* TiRu4Ta3 (#139): HSE C33 365.6 GPa, C44 80.80 GPa, VRH Poisson's ratio 0.341, longitudinal wave speed cL in a polycrystal 5.424 km/s, shear sound speed (polycrystalline) 2.666 km/s, elastic-constant Debye temperature TD 359.3 K
* rhombohedral bismuth ferrite (#161): vdW-DF-cx C33 147 GPa, C44 38.8 GPa, C66 44.8 GPa [expt.: C44 40 GPa (by acoustic pump-probe spectroscopy, on a single crystal)]